First-principles data

Q: What does r2SCAN give for TaO2F [Cc]?
A: The V/N is 14.8 Å³/atom.

Q: What does SevenNet-l3i5+D3(BJ) (machine-learned potential) give for ScSeF [C2/m]?
A: The V/N is 17.8 Å³/atom.

Task: estimate the PET-OMAD-S (machine-learned potential) result for CdZn₃SeTe₃ [Amm2] (+0.5% biaxial strain in the (010) plane).
Answer: V/N 28.2 Å³/atom

Task: estimate the r2SCAN result for NiIr₂ [Cm].
Answer: V/N 13.3 Å³/atom

Task: estimate the r2SCAN result for CeP₇ [P2₁/c].
Answer: V/N 20.2 Å³/atom

Q: What does PET-OMat-S (machine-learned potential) give for manganese monoselenide [Cmcm] (remark: not the ground state)?
A: The V/N is 19.1 Å³/atom.
When MnSe (P63mc) is measured, the volume is 24.70 Å³/atom (diffraction).

Q: What does PBEsol give for Na2InAlS4 [I-4]?
A: The V/N is 24.1 Å³/atom.

Task: estimate the r2SCAN result for L21 Co₂HfGa.
Answer: V/N 13.6 Å³/atom

Q: What does PET-OMat-S+D3(BJ) (machine-learned potential) give for Mg₆SSe₅ [C2/m]?
A: The V/N is 19.5 Å³/atom.

Task: estimate the r2SCAN result for Au₂P₇ [C2/m].
Answer: V/N 19.6 Å³/atom

Q: What does r2SCAN give for ScPdAgZn [F-43m]?
A: The V/N is 16.6 Å³/atom.

Task: estimate the r2SCAN result for Er₂Ti₂O₅S₂ [I4/mmm].
Answer: V/N 14.6 Å³/atom

Task: estimate the PBEsol result for Hf₂Zr₂Pt₃Au [Pmm2].
Answer: V/N 18.5 Å³/atom

Q: What does mBEEF give for Ga₂Al₂N₃P [Cmm2]?
A: The V/N is 12.9 Å³/atom.

Q: What does r²SCAN+rVV10 give for C₃H₄N₆O₂ [P2₁/c]?
A: The V/N is 9.5 Å³/atom.
As measured, it has a volume of 10.23 Å³/atom (295 K, diffraction).

Task: estimate the r²SCAN+U result for brannerite UTi₂O₆.
Answer: V/N 12.6 Å³/atom
Experimentally, it has a volume of 12.45 Å³/atom (diffraction).

Q: What does r2SCAN give for Ta2BN [Cmcm]?
A: The V/N is 10.9 Å³/atom.

Task: estimate the r2SCAN result for Ca₅Al [Pnma].
Answer: V/N 38.3 Å³/atom

Q: What does r2SCAN give for Sc₃Fe₂Ru₆Ni [R-3m] (remark: doubtful)?
A: The V/N is 15.4 Å³/atom.

Task: estimate the HSE06 result for Mg₂HfPt₃ [P4/mmm].
Answer: V/N 16.7 Å³/atom

Task: estimate the CHGNet 0.3.0 (machine-learned potential) result for Ag₈Li [P-3m1] (-0.75% uniaxial strain along [0001]).
Answer: V/N 17.6 Å³/atom

Task: estimate the r2SCAN result for a configurationally random alloy of ZnTiₓGe₁₋ₓO₃ (x = 0.5) [R-3].
Answer: V/N 10.1 Å³/atom

Task: estimate the LDA result for nickel monoaluminide [Pmmn].
Answer: V/N 11.5 Å³/atom
Experimentally, NiAl (Pm-3m) has a volume of 11.96 Å³/atom (diffraction).

Task: estimate the HSE06 result for Ag₂ZnSiTe₄ [I-42m].
Answer: V/N 30.2 Å³/atom